orthorhombic Nb2TiMo (space group Cmm2) | PBEsol | lowest zone-center optical phonon frequency (negative if imaginary) 85.43 cm⁻¹ | electron-phonon coupling constant λ 1.165 | electronic MFP λe (T = 300 K) 2.246 nm; vs experiment: Nb2TiMo (alloy, Im-3m): electron–phonon coupling constant = 0.55 (by McMillan's formula, McMillan formula from Tc and Debye temperature)
tetragonal ScHfP2 (space group P4/mmm) | PET-OMAD-S (machine-learned potential) | lowest zone-center optical phonon frequency (negative if imaginary) 118.2 cm⁻¹
Zn4Sn3GeN8 (space group P1) | r2SCAN | lowest zone-center optical phonon frequency (negative if imaginary) 105.0 cm⁻¹
trigonal Ga9NAs8 (space group P31m), (10-10)-plane biaxial strain: +1.6% | PET-MAD-S 1.6+D3(BJ) (machine-learned potential) | lowest zone-center optical phonon frequency (negative if imaginary) 59.51 cm⁻¹
CdHgZn2Se4 (space group P-42m), +3% shear strain between [110] and [001] | HSE06 | lowest zone-center optical phonon frequency (negative if imaginary) 35.12 cm⁻¹
TiRhPdAg (space group Pmmm), on the lattice of ZrRhPdAg | PBEsol | lowest zone-center optical phonon frequency (negative if imaginary) -41.01 cm⁻¹
tetragonal B5N4Sb (space group I-4) | r2SCAN | lowest zone-center optical phonon frequency (negative if imaginary) 301.7 cm⁻¹
L12 Mn3Ge (space group Pm-3m), under biaxial strain of +2% in the (001) plane, other dimensions fixed | PBEsol | lowest zone-center optical phonon frequency (negative if imaginary) 172.6 cm⁻¹
tetragonal Ni2CuGa (space group P4/mmm), applied [110]–[001] shear of +2.25% | HSE06 | lowest zone-center optical phonon frequency (negative if imaginary) 147.2 cm⁻¹
orthorhombic Na2CuBi (space group Cmcm) | PBEsol | lowest zone-center optical phonon frequency (negative if imaginary) 55.74 cm⁻¹
Cs2AgAuTe2 (space group P-6m2) | N12 | lowest zone-center optical phonon frequency (negative if imaginary) 34.53 cm⁻¹
monoclinic SrCa4CdSe6 (space group C2/m), under biaxial strain of -3.6% in the (010) plane, other dimensions fixed | r2SCAN | lowest zone-center optical phonon frequency (negative if imaginary) 61.75 cm⁻¹ | mean high-frequency relative permittivity 5.628 | n_avg (long-wavelength limit, mean over directions) 2.372
trigonal ordered HfS1.5Te0.5 (space group P3m1) | r2SCAN+rVV10 | lowest zone-center optical phonon frequency (negative if imaginary) 21.38 cm⁻¹
hexagonal iron monoboride (space group P-6m2) | CHGNet 0.3.0 (machine-learned potential) | lowest zone-center optical phonon frequency (negative if imaginary) 468.4 cm⁻¹
rhombohedral BaBi2Al2O7 (space group R32), (0001)-plane biaxial strain: -0.75% | MACE-MPA-0 (machine-learned potential) | lowest zone-center optical phonon frequency (negative if imaginary) -53.94 cm⁻¹
tetragonal Y4Au3Zn (space group P4/mmm) | PET-MAD-S 1.6 (machine-learned potential) | lowest zone-center optical phonon frequency (negative if imaginary) 39.36 cm⁻¹
orthorhombic Ti2VSi3 (space group Amm2), pressure: 12 GPa | r2SCAN | lowest zone-center optical phonon frequency (negative if imaginary) 175.9 cm⁻¹
tetragonal Ta4N3 (space group I4/mmm), ε_[001] = +1.6%, uniaxial | PET-OMat-S (machine-learned potential) | lowest zone-center optical phonon frequency (negative if imaginary) 91.49 cm⁻¹
trigonal CaMg2Sb2 (space group P-3m1), ε_[11-20] = +1%, uniaxial | r2SCAN | lowest zone-center optical phonon frequency (negative if imaginary) 79.27 cm⁻¹ | κl,avg (300 K) 5.267 W m⁻¹ K⁻¹ | lattice thermal conductivity perpendicular to the c axis at 300 K 5.478 W m⁻¹ K⁻¹ | lattice contribution to the c-axis thermal conductivity at 300 K 4.846 W m⁻¹ K⁻¹ | Tr(κL)/3 at 300 K with zero isotopic mass variance 5.341 W m⁻¹ K⁻¹; vs experiment: unstrained CaMg2Sb2 (P-3m1): thermal conductivity = 4.55 W/(m K) (polycrystal, 295 K, laser flash)
B5As2P3 (space group R3m) | GFN1-xTB (tight binding) | lowest zone-center optical phonon frequency (negative if imaginary) 110.9 cm⁻¹
triclinic AlGaNP (space group P1), under uniaxial strain of +2.25% in the [100] direction, other dimensions fixed | PBEsol | lowest zone-center optical phonon frequency (negative if imaginary) 104.9 cm⁻¹
orthorhombic Li2MgBr4 (space group Cmmm) | PBE0 | lowest zone-center optical phonon frequency (negative if imaginary) 61.47 cm⁻¹
tetragonal CrFe2ZnN (space group P4/mmm) | PBEsol | lowest zone-center optical phonon frequency (negative if imaginary) 152.6 cm⁻¹
Fr2Ga2P2O (space group C2/m) | PET-MAD-S 1.6 (machine-learned potential) | lowest zone-center optical phonon frequency (negative if imaginary) 40.40 cm⁻¹
Ir4Co (space group R-3m) | r2SCAN | lowest zone-center optical phonon frequency (negative if imaginary) 69.70 cm⁻¹
trigonal LiMn3S4F2 (space group P-3m1), ε_[11-20] = +1%, uniaxial | rVV10 | lowest zone-center optical phonon frequency (negative if imaginary) 29.21 cm⁻¹
tetragonal MgCu2HfTe4 (space group I-42m), (001)-plane biaxial strain: -2% | r2SCAN | lowest zone-center optical phonon frequency (negative if imaginary) 44.18 cm⁻¹
monoclinic C8H20AsLiO4 (space group C2/c), pressure: 12 GPa | r2SCAN+D3(BJ) | lowest zone-center optical phonon frequency (negative if imaginary) 45.68 cm⁻¹
orthorhombic KNaAu2S2 (space group Amm2) | r2SCAN | lowest zone-center optical phonon frequency (negative if imaginary) 42.73 cm⁻¹ | mean high-frequency relative permittivity 4.656 | n_avg (long-wavelength limit, mean over directions) 2.158
ScPdCuSn (space group F-43m) | PBEsol | lowest zone-center optical phonon frequency (negative if imaginary) 99.48 cm⁻¹ | electron-phonon coupling constant λ 0.466 | electronic MFP λe (T = 300 K) 5.001 nm
PtNiCu2 (space group I4/mmm) | PBEsol | lowest zone-center optical phonon frequency (negative if imaginary) 144.9 cm⁻¹ | phonon-limited basal-plane resistivity at 300 K 6.422 uOhm cm | e-ph resistivity at 300 K (I ∥ c) 7.234 uOhm cm | electron-phonon coupling constant λ 0.217 | electronic MFP λe (T = 300 K) 12.96 nm
trigonal PbSn2Se3 (space group P-3m1) | r2SCAN | lowest zone-center optical phonon frequency (negative if imaginary) -47.09 cm⁻¹